{"formula": "GaO₆RuSr₂", "sg": "Fm3̄m, cubic", "xc": "r²SCAN", "theoretical energy gap [eV]": 0.8}
{"formula": "BeCd₇S₆Se₂", "sg": "P3m1, trigonal", "xc": "HSE", "theoretical energy gap [eV]": 1.7}
{"formula": "SrTlClBr2", "sg": "P21/m", "xc": "r²SCAN", "theoretical energy gap [eV]": 3.8}
{"formula": "F₂FeNbNiO₄", "sg": "Pm, monoclinic", "xc": "r2SCAN+U", "theoretical energy gap [eV]": 2.3}
{"formula": "ordered Sn₀.₂₅Si₀.₂₅Ge₀.₅", "sg": "Pmm2, orthorhombic", "xc": "GGA-PBEsol", "theoretical energy gap [eV]": 0.0}
{"formula": "In₃MgN₄", "sg": "P4̄3m, cubic", "xc": "r²SCAN", "theoretical energy gap [eV]": 0.0}
{"formula": "LaNiSb", "sg": "P6₃/mmc, hexagonal", "xc": "rMS-RPBEl", "theoretical energy gap [eV]": 0.0}
{"formula": "As₂BaBiPd₄", "sg": "P4/mmm, tetragonal", "xc": "r²SCAN", "theoretical energy gap [eV]": 0.0}
{"formula": "schreibersite (triiron phosphide)", "xc": "r²SCAN", "theoretical energy gap [eV]": 0.0}
{"formula": "Br₆Cs₂KY", "sg": "Fm3̄m, cubic", "case": "+3.6% biaxial strain in the (001) plane, other dimensions held", "xc": "B3PW91", "theoretical energy gap [eV]": 5.7}
{"formula": "PdSrTe", "sg": "I4₁md, tetragonal", "xc": "HSE", "theoretical energy gap [eV]": 0.6}
{"formula": "AlO₆Pb₂Ta", "sg": "Fm3̄m, cubic", "xc": "HSE", "theoretical energy gap [eV]": 3.8}
{"formula": "PtS", "sg": "P42/mmc", "case": "+1% uniaxial strain along [100]", "xc": "LDA", "theoretical energy gap [eV]": 0.3, "expt.": "unstrained PtS (P42/mmc): band gap 0.64 eV (thermal gap)"}
{"formula": "Mg₆O₈VZn", "sg": "P4/mmm, tetragonal", "xc": "HSE", "theoretical energy gap [eV]": 2.3}
{"formula": "BeHgTe₆Zn₄", "sg": "Cm, monoclinic", "xc": "G0W0 with spin-orbit coupling", "theoretical energy gap [eV]": 2.0}
{"formula": "Heusler GeMnPd₂", "xc": "optPBE-vdW", "theoretical energy gap [eV]": 0.0}
{"formula": "Au₃Ni", "sg": "C2/m, monoclinic", "xc": "LDA", "theoretical energy gap [eV]": 0.0}
{"formula": "AgAsMoS", "sg": "R3m, rhombohedral", "xc": "r2SCANh", "theoretical energy gap [eV]": 1.0}
{"formula": "Cl₂HgSSb₂Se", "sg": "Cm, monoclinic", "case": "+2% biaxial strain in the (100) plane", "xc": "evGW0@r2SCAN", "theoretical energy gap [eV]": 2.4}
{"formula": "AlGe₄Pt₃Y₂", "sg": "P4̄m2, tetragonal", "xc": "r²SCAN", "theoretical energy gap [eV]": 0.0}
{"formula": "Co₉Nb₂Sc", "sg": "R3̄m, rhombohedral", "xc": "r²SCAN", "theoretical energy gap [eV]": 0.0}
{"formula": "cubic antiperovskite Ca₃OSn", "case": "+1.5% biaxial strain in the (110) plane", "xc": "HSE", "theoretical energy gap [eV]": 0.4}
{"formula": "niobium disilicide (NbSi₂)", "sg": "Cmcm, orthorhombic", "xc": "HSE12s+SOC", "theoretical energy gap [eV]": 0.0, "expt.": "NbSi2 (P6222): band gap 0 eV (a metal, no gap)"}
{"formula": "Ba₂GaO₆W", "sg": "Fm3̄m, cubic", "xc": "rSCAN", "theoretical energy gap [eV]": 0.0}